[DFT (PBEsol)] NaHF2 [R-3m]: entropy at 298.15 K = 87.64 J/(mol K) [lab value: standard entropy 90.92 J/(mol K) (298.15 K, evaluated compilation)]
[self-consistent phonons (a learned potential corrected by r2SCAN, on DFT's structure as the potential relaxed it when warm)] Cd2Pr [P6/mmm]: temperature above which the structure is dynamically stable by SCPH with a machine-learning potential corrected to r2SCAN = 0.0 K, lowest cell-doubling ω_static (SCPH, 100 K, r2SCAN-corrected MLP) = 23 1/cm, lowest static optical phonon frequency at Γ (SCPH, r²SCAN-corrected potential, 100 K) = 72 1/cm, lowest static phonon frequency in the supercell at 100 K (SCPH, r2SCAN-corrected potential) = 23 1/cm, SCPH vibrational entropy S_vib at 100 K (r2SCAN-corrected potential) = 70.2 J/(mol K), SCPH lattice vibrational free energy at 100 K (r2SCAN-corrected machine-learned force field) = 5.3 meV/atom
[r2SCAN, harmonic, at constant volume] MnCoO4 [Cmmm]: constant-volume heat capacity at 298 K (r2SCAN, harmonic approximation) = 101.4 J/(mol K)
[DFT (PBEsol)] TiTaCN [P4/mmm]: entropy at 298.15 K = 71.72 J/(mol K)
[harmonic phonons (r2SCAN+U, with PBE+U's Born charges)] O3-FeLiO2: ω_upper/ω_lower of the lowest-lying phonon gap (r2SCAN+U, 1 if none) = 1, zero-point energy (r2SCAN+U) = 65.9 meV/atom, r2SCAN+U vibrational entropy S_vib at 298 K = 66.8 J/(mol K), r2SCAN+U harmonic constant-volume heat capacity at 298 K = 77.6 J/(mol K) [lab value: FeLiO2 (alloy, Fm-3m): standard entropy 75.32 J/(mol K) (298.15 K, National Bureau of Standards selected value); FeLiO2 (phase not stated): heat capacity 19.81 cal/(mol K) (298.15 K)]
[PET-OMAD-S (machine-learned potential)] WCu [P4/nmm]: entropy at 298.15 K = 70.18 J/(mol K)
[a learned potential, harmonic, at constant volume, on a structure that the potential relaxed and DFT didn't] LiBF4 [Imma]: harmonic vibrational heat capacity at T = 298 K using a machine-learning force field (MLFF) = 102.0 J/(mol K)
[PET-OMAD-S (machine-learned potential)] ordered Cd0.25Zn0.75O [Cm]: lowest q = 0 optical phonon frequency ν_opt (minus sign if imaginary) = 57.69 1/cm, directionally averaged linear coefficient of thermal expansion (CTE) at 300 K = 2.738 ppm/°C, average Grüneisen parameter at 300 K = 0.396, CP(T = 300 K) = 41.20 J/(mol K), entropy at 298.15 K = 49.78 J/(mol K)
[PBEsol, harmonic] Ru2MgSb [Fm-3m]: maximum lattice vibrational frequency at the PBEsol level = 319 1/cm, most negative imaginary-mode wavenumber calculated with the PBEsol functional (0 if none) = 0 1/cm, lowest Γ-point optical phonon frequency (PBEsol, negative if imaginary) = 166 1/cm, constant-volume heat capacity at 298 K (PBEsol, harmonic approximation) = 92.0 J/(mol K), Sb-projected mean phonon frequency from PBEsol = 163 1/cm, PBEsol rms displacement of Sb along one axis at 298 K = 0.058 Å
[DFT (PBEsol)] IrCu [P-6m2]: entropy at 298.15 K = 72.36 J/(mol K)
[PET-OMAD-S (machine-learned potential)] tetragonal BaO2 [I4/mmm]: lowest q = 0 optical phonon frequency ν_opt (minus sign if imaginary) = 159.4 1/cm, directionally averaged linear coefficient of thermal expansion (CTE) at 300 K = 26.64 ppm/°C, basal-plane linear expansion coefficient α⊥ at 300 K = 35.44 ppm/°C, linear thermal expansivity along c at 300 K = 9.027 ppm/°C, average Grüneisen parameter at 300 K = 2.747, CP(T = 300 K) = 69.24 J/(mol K) [lab value: heat capacity 67.3 J/(mol K) (298.15 K)]
[r2SCAN, harmonic] baddeleyite-type TiO2 [P21/c]: upper edge divided by lower edge of the lowest-frequency gap in the r2SCAN phonon spectrum (set to 1 without a gap) = 1, phonon zero-point energy computed with the r2SCAN functional = 77.5 meV/atom, entropy of lattice vibrations at 298 K at the r2SCAN level = 43.2 J/(mol K) [lab value: TiO2 (rutile, P42/mnm): standard entropy 50.6 J/(mol K) (298 K)]
[a learned potential, harmonic, at constant volume, on a structure that the potential relaxed and DFT didn't] AlPb2Cl7 [Pmn21]: harmonic vibrational heat capacity at T = 298 K using a machine-learning force field (MLFF) = 232 J/(mol K)
[PET-OMAD-S (machine-learned potential)] PtCu [P-6m2]: lowest q = 0 optical phonon frequency ν_opt (minus sign if imaginary) = 93.67 1/cm, directionally averaged linear coefficient of thermal expansion (CTE) at 300 K = 12.95 ppm/°C, basal-plane linear expansion coefficient α⊥ at 300 K = 12.82 ppm/°C, linear thermal expansivity along c at 300 K = 13.20 ppm/°C, average Grüneisen parameter at 300 K = 2.647, CP(T = 300 K) = 49.38 J/(mol K)
[PBEsol, harmonic, at constant volume] NaCuSe [P4/nmm], element: Cu: constant-volume heat capacity at 298 K (PBEsol, harmonic approximation) = 72.3 J/(mol K)
[PBEsol, harmonic] LaC6 [R-3m]: upper bound over lower bound of the lowest phononic bandgap from DFT-PBEsol (taken as 1 without a gap) = 1, PBEsol zero-point energy = 139.5 meV/atom, harmonic lattice entropy at 298 K from PBEsol phonons = 82.6 J/(mol K), constant-volume heat capacity at 298 K (PBEsol, harmonic approximation) = 82.6 J/(mol K)
[a learned potential, harmonic, on a structure that the potential relaxed and DFT didn't] TlK2Cl3 [P4/mmm]: edge ratio ν_high/ν_low of the lowest-lying vibrational band gap predicted by an ML potential (1 for a gapless spectrum) = 1, vibrational zero-point energy calculated with a machine learning force field = 19.5 meV/atom, vibrational entropy at 298 K from a machine-learning potential = 271.8 J/(mol K)
[PET-OMAD-S (machine-learned potential)] HfZrNi4Si4 [Cmmm]: directionally averaged linear coefficient of thermal expansion (CTE) at 300 K = 10.24 ppm/°C, average Grüneisen parameter at 300 K = 1.923, CP(T = 300 K) = 221.7 J/(mol K), entropy at 298.15 K = 257.0 J/(mol K)
[a learned potential, harmonic, on a structure that the potential relaxed and DFT didn't] Ir2BeSi [Fm-3m]: edge ratio ν_high/ν_low of the lowest-lying vibrational band gap predicted by an ML potential (1 for a gapless spectrum) = 1.46, vibrational zero-point energy calculated with a machine learning force field = 46.3 meV/atom, vibrational entropy at 298 K from a machine-learning potential = 103.6 J/(mol K)
[PET-MAD, by thermodynamic integration] Mg17Ba2 [R-3m]: melting temperature Tm calculated with a foundation potential = 1030 K, heat of fusion by a universal potential = 238 kJ/mol, relative volume change upon melting from a universal machine-learning interatomic potential = 4.6 % [lab value: melting point 980 K]
[DFT (PBE)] CaF2 [Fm-3m]: lowest q = 0 optical phonon frequency ν_opt (minus sign if imaginary) = 233.6 1/cm, directionally averaged linear coefficient of thermal expansion (CTE) at 300 K = 20.63 ppm/°C, average Grüneisen parameter at 300 K = 1.853, CP(T = 300 K) = 68.70 J/(mol K), entropy at 298.15 K = 72.81 J/(mol K) [lab value: linear thermal expansion coefficient 19 10⁻⁶/K (fluorite, 273 to 373 K), Grüneisen parameter 1.825 (fluorite, 298 K, pulse ultrasonic), heat capacity 67.03 J/(mol K), standard entropy 68.87 J/(mol K) (fluorite, 298 K)]
[a learned potential, quasi-harmonic to first order, at constant pressure, on a structure that the potential relaxed and DFT didn't] AlCuY [P-62m]: heat capacity at constant pressure at 300 K by a learned potential = 71.7 J/(mol K)
[DFT (PBEsol)] ZrSiO [P4/nmm]: lowest q = 0 optical phonon frequency ν_opt (minus sign if imaginary) = 153.8 1/cm, directionally averaged linear coefficient of thermal expansion (CTE) at 300 K = 9.449 ppm/°C, basal-plane linear expansion coefficient α⊥ at 300 K = 10.60 ppm/°C, linear thermal expansivity along c at 300 K = 7.157 ppm/°C, average Grüneisen parameter at 300 K = 1.976, CP(T = 300 K) = 63.75 J/(mol K)
[PET-OMat, harmonic (on a structure that the potential relaxed and DFT didn't)] Li5Cr2H13 [C2/m]: edge ratio ν_high/ν_low of the lowest-lying vibrational band gap predicted by an ML potential (1 for a gapless spectrum) = 1.04, vibrational zero-point energy calculated with a machine learning force field = 140.4 meV/atom, vibrational entropy at 298 K from a machine-learning potential = 208 J/(mol K), harmonic vibrational heat capacity at T = 298 K using a machine-learning force field (MLFF) = 238 J/(mol K)
[PBEsol, harmonic] SrOsSi [P4/nmm]: upper bound over lower bound of the lowest phononic bandgap from DFT-PBEsol (taken as 1 without a gap) = 1.88, PBEsol zero-point energy = 35.5 meV/atom, harmonic lattice entropy at 298 K from PBEsol phonons = 99.3 J/(mol K), constant-volume heat capacity at 298 K (PBEsol, harmonic approximation) = 68.4 J/(mol K)
[r2SCAN+rVV10, harmonic, at constant volume] LaCs3I4Br2 [P-4]: constant-volume heat capacity at 298 K (r2SCAN, harmonic approximation) = 247 J/(mol K)
[PET-MAD, harmonic (on a structure that the potential relaxed and DFT didn't)] Zr2PdN [Cmcm]: edge ratio ν_high/ν_low of the lowest-lying vibrational band gap predicted by an ML potential (1 for a gapless spectrum) = 1.77, vibrational zero-point energy calculated with a machine learning force field = 42.7 meV/atom, vibrational entropy at 298 K from a machine-learning potential = 116.8 J/(mol K), harmonic vibrational heat capacity at T = 298 K using a machine-learning force field (MLFF) = 88.0 J/(mol K)
[a learned potential, harmonic, at constant volume, on a structure that the potential relaxed and DFT didn't] LiRh6P4 [P-6m2]: harmonic vibrational heat capacity at T = 298 K using a machine-learning force field (MLFF) = 245 J/(mol K)
[a learned potential, harmonic, on a structure that the potential relaxed and DFT didn't] Ni2MgP2 [I4/mmm]: edge ratio ν_high/ν_low of the lowest-lying vibrational band gap predicted by an ML potential (1 for a gapless spectrum) = 1.3, vibrational zero-point energy calculated with a machine learning force field = 43.0 meV/atom, vibrational entropy at 298 K from a machine-learning potential = 134.0 J/(mol K)
[PET-OMAD-S (machine-learned potential)] AlB2-type ZrB2 [P6/mmm]: entropy at 298.15 K = 38.34 J/(mol K) [lab value: standard entropy 35.9 J/(mol K) (298 K)]
[DFT (PBEsol)] Al2Li3 [R-3m]: entropy at 298.15 K = 112.15 J/(mol K)
[PET-OMAD-S (machine-learned potential)] ScAg2 [I4/mmm]: entropy at 298.15 K = 113.19 J/(mol K)